Calculated properties

- WAlYS6 (space group P312, no. 149): HSE06 calculated minimum direct energy gap 0.517 eV
- tetragonal GaAgS2: LDA calculated minimum direct energy gap 0.878 eV; vs lab value: band gap 2.7 eV (chalcopyrite, 298 K)
- Sn2Te3 (space group P1, no. 1), under biaxial strain of -0.5% in the (001) plane: HSE06 calculated minimum direct energy gap 0.974 eV, strain energy 0.127 meV/atom, mean biaxial stress (tension positive) -0.151 GPa
- BiLaBa2O6 (space group Fm-3m, no. 225): HSE06 calculated minimum direct energy gap 4.195 eV; vs lab value: BiLaBa2O6 (monoclinic double perovskite, C2/m): optical gap 1.77 eV (powder, diffuse reflectance)
- PbB2Se4 (space group I422): RS-DDH calculated minimum direct energy gap 2.587 eV
- Sn2SeO5 (space group P-421c, no. 114), cell parameters taken from Sn2SO5: HSE06 calculated minimum direct energy gap 3.947 eV
- MgZnPbSnS4 (space group P2/m): SCAN0 calculated minimum direct energy gap 1.552 eV
- InYN2 (space group I-42d, no. 122), cell parameters taken from YGaN2: r2SCAN calculated minimum direct energy gap 2.715 eV
- BaCaSbF (space group P4/nmm): HSE06 calculated minimum direct energy gap 1.923 eV
- KBiS2 (space group P-3m1), (10-10) surface, 14.0 Å film: r2SCAN calculated minimum direct energy gap 2.046 eV; vs lab value: bulk KBiS2 (alloy, Fm-3m): band gap 1.23 eV (diffuse reflectance)
- SnHf2S3Se3 (space group P3m1, no. 156): HSE06 calculated minimum direct energy gap 1.955 eV
- LaBS3 (space group P21/m, no. 11), (100) surface plane, film thickness 20.1 Å: HSE06 calculated minimum direct energy gap 2.509 eV; vs lab value: bulk LaBS3 (Pna21): band gap 2.9 eV (powder, diffuse reflectance)
- CrAgLiO4 (space group I-4, no. 82), +3.6% [001] uniaxial strain: GW (G₀W₀@HSE06) calculated minimum direct energy gap 4.818 eV, median photon energy hν for optical transitions 8.445 eV
- PNO (space group Cc, no. 9), under biaxial strain of +1.5% in the (001) plane: HSE12s calculated minimum direct energy gap 7.425 eV
- SnGeSeTe (space group Pm, no. 6): HSE06@PBE calculated minimum direct energy gap 1.037 eV
- Au3PS4 (space group Pmn21, no. 31): OFR2 (remark: doubtful: it relaxed to a cell whose proportions differ from the given one's by over 8%) calculated minimum direct energy gap 1.143 eV
- ScAlN2 (space group R-3m): HSE06 calculated minimum direct energy gap 2.688 eV
- ZnNaRbO2 (space group C2/c, no. 15), cell parameters taken from KNaZnO2: DD-r²SCANH calculated minimum direct energy gap 5.202 eV
- CO2 (space group P42/mnm), at 1 GPa: DD-r²SCANH calculated minimum direct energy gap 12.33 eV
- AlCr (space group Fd-3m, no. 227), biaxially strained by +3% in the (110) plane, cell otherwise fixed: GW (G₀W₀@HSE06) calculated minimum direct energy gap 1.236 eV
- WCd2MgO6 (space group R3, no. 146), at 2.5 GPa: HSE06 calculated minimum direct energy gap 4.151 eV
- CuAuRb2Se2 (space group C2/m, no. 12): SOGGA11 calculated minimum direct energy gap 1.657 eV
- Pb7Se3Te4 (space group R-3m), +1.6% uniaxial strain along [0001]: vdW-DF2 calculated minimum direct energy gap 0.766 eV
- pyrite-type GeN2, under biaxial strain of -1% in the (001) plane: HSEsol calculated minimum direct energy gap 4.521 eV